compound  symmetry  theory  remark  result  experimental value
RbCoAsCl6  C2, no. 5  r2SCAN+U+rVV10  -  magnetization M 0.33 μB per atom  -
Cs3TlCu2Br8  P-3m1, no. 164  HSE  -  theoretical band gap 0.45 eV  -
Ca3Ni6Si2  Im-3m, no. 229  r²SCAN  -  bulk modulus divided by modulus of rigidity 1.77; longitudinal speed of sound 5.95 km s⁻¹; transverse wave speed cT 3.38 km s⁻¹; average sound velocity 3.76 km s⁻¹; Debye temperature 450 K; minimal lattice thermal conductivity (k_min) 1.1 W/m-K  -
KCrO3F  P1, no. 1  r²SCAN  -  n-type DOS effective mass 6.4 m0; conduction band effective density of states Nc at 300 K 4.1e+20 per cm³; energy of the next conduction band above the lowest one 0.02 eV; hole mass 18 m0; m*_DOS,h 18 m0; Nv at 300 K 1.9e+21 per cm³  -
CaHoNi2As2  P6_3/mmc, no. 194  r²SCAN  4f moments left out  magnetization M 0.00 μB per atom  -
CaGa2S4  R-3m, no. 166  r2SCAN+rVV10  -  atomic volume 22.3 A^3/atom  CaGa2S4 (P21/c): volume 22.55 Å³/atom (270 K, diffraction)
Fe6IrPdAl8  I4/mmm, no. 139  BEEF-vdW  -  near-Fermi-level density of states (DOS, window half-width ≈ 0.4 eV) 0.828 states/eV per atom; spin polarization near EF -50.39 %; highest spin moment of any atom 0.852 μB  -
Ba3BiO  Pm-3m, no. 221  SCAN  -  near-Fermi-level density of states (DOS, window half-width ≈ 0.2 eV) 0.517 states/eV per atom  -